Calculated properties

## MnFeCo3Ni3 in Cccm
BEEF-vdW results
net spin moment: 1.56 μ_B/atom

## La4Se7S in P1
r2SCAN+SOC results
remark: The undoped crystal's own electrons and holes change the coefficient by 10 μV/K or more up to 10¹⁹ per cm³ at 600 K and up to 10¹⁹ at 900 K, and the second set's often at heavier doping and lower temperature too. Those values hang on the gap, and on giving electrons and holes the same relaxation time. r2SCAN usually makes a gap too narrow
intrinsic electrical conductivity divided by the relaxation time at 300 K: 0.0034 ×10¹⁸ per Ω m s
intrinsic electrical conductivity divided by the relaxation time at 600 K: 0.28 ×10¹⁸ per Ω m s
intrinsic electrical conductivity divided by the relaxation time at 900 K: 1.5 ×10¹⁸ per Ω m s

## La3TiSb5 in P63/mcm
r2SCAN+rVV10 results
atomic volume: 27.6 A^3/atom

## BaAgAs in P63/mmc, at 300 K
r2SCAN+rVV10 results
frequency at 50% cumulative lattice thermal conductivity for 100 nm grains: 56 cm⁻¹
frequency at 90% cumulative lattice thermal conductivity for 100 nm grains: 91 cm⁻¹

## Al12CoNi2 in C2/m
PET-OMat-S (machine-learned potential) results
VRH shear modulus G: 45.45 GPa
E_Hill: 117.8 GPa
Γ-point frequency of the computational cell's topmost phonon branch: 392.6 cm⁻¹
Poisson's ratio (Hill): 0.296
polycrystalline P-wave velocity: 6.580 km/s
isotropic aggregate V_S: 3.544 km/s

## Ba2(ClO2)4·7H2O in C2/c
r2SCAN+SOC results
valence-band spin splitting: 0.00 meV
valence-band spin-splitting constant: 0.00 eV Å
conduction-electron spin splitting: 0.00 meV
CB spin-splitting coefficient α: 0.00 eV Å

## intermetallic HfNb2Al in P4/mmm, at the lattice parameters of TaNb2Al
MS0 results
DOS near E_F (about ±0.2 eV): 0.893 states/eV per atom
average Fermi velocity: 3.276 10⁵ m/s

## 2D heterostructure BiOCl/PtSe2
r2SCAN+rVV10 with HSE06 band edges results
remark: this method failed a lab check: barrier for holes
valence band offset (PtSe2 relative to BiOCl): 2.33 eV

## cadmium tin copper oxide (CdSnCu2O4) in Pmm2
HSE06 results
remark: doubtful
calculated E_g^dir: 0.996 eV
largest local magnetic moment (spin contribution): 0.686 μB

## strontium iridium oxide (Sr4Ir6O19) in I23
HSE06 results
max abs(m) in Ir atomic spheres: 0.78 μB
max abs(m) in O atomic spheres: 0.13 μB

## intermetallic ZrCoZnAl in F-43m
r2SCAN results
PDOS(E_F) of zirconium 4d orbitals per eV per atom of Zr: 0.17
PDOS(E_F) of cobalt 3d orbitals per eV per atom of Co: 0.40
PDOS(E_F) of zinc 3d orbitals per eV per atom of Zn: 0.007
PDOS(E_F) of aluminum 3p orbitals per eV per atom of Al: 0.078

## TlAs3O8 in P-3
r2SCAN results
E(VB) − E(VB−1): 0.94 eV

## C6H12N4O6 in P2_1/c
r2SCAN+rVV10 results
atomic volume: 9.1 A^3/atom
lab value: volume 9.67 Å³/atom (100 K, diffraction)

## intermetallic BaAu6Ga in R-3m
r2SCAN results
absorptive part of the interband relative permittivity at 3 eV: 9.0
absorptive part of the interband relative permittivity at 5 eV: 4.7

## intermetallic Ta2PtCu in Pmm2
r2SCAN results
g(E_F): 0.63 per eV per atom

## Ba2MgFe2B2P4O18 in P-1
r2SCAN+U results
electron effective mass for density of states calculations: 23 m₀
effective conduction band density of states (300 K): 2.8e+21 per cm³
energy offset of the next same-spin conduction band: 0.08 eV
effective hole mass: 49 m₀
effective hole mass for density of states calculations: 19 m₀
valence-band effective DOS at 300 K: 2.1e+21 per cm³

## I2Cl in C2
HSE06 results
calculated band-gap energy: 2.26 eV

## lithium rhenium oxide (Li8ReO6) in R-3
r2SCAN shifted to the HSE06 gap results
ordinary refractive index at 589 nm: 1.86
n_c(589 nm): 1.89

## Ba2SbNbO6 in C2/m
PBEsol results
Debye characteristic temperature from elastic data: 329.1 K

## Na4Li7Cu3SnTe9 in C222_1
HSEsol results
E_form: -0.81 eV/atom

## intermetallic Fe3Ni2Pd in Cmmm
r2SCAN results
net spin moment: 1.75 μ_B/atom

## intermetallic Ag3Ga6Al in P-3m1
r2SCAN results
intraband plasma frequency: 7.37 eV
RMS Fermi velocity: 11.6 ×10⁵ m/s
resistivity–mean free path product (ρλ): 11.0 ×10⁻¹⁶ Ω m²
ω_p,min: 5.29 eV
ħω_p (max): 8.21 eV
product of resistivity and electron mean free path along the most favourable axis: 9.08 ×10⁻¹⁶ Ω m²

## Y5TeS4 in C2/m
r2SCAN results
worst-axis ρ_0λ: 23.8 ×10⁻¹⁶ Ω m²

## Ni3GeTe2, 2D sheet, parallel-stacked bilayer, Te on top of Te
r2SCAN+rVV10 results
DOS near E_F (about ±0.2 eV): 0.528 states/eV per atom
binding energy per unit area between the two layers: 0.308 J m-2